| Element | Atomic electron affinity (eV) |
|---|---|
| Cu | 1.24 |
| Yb | unbound |
| Ga | 0.30 |
| Mg | unbound |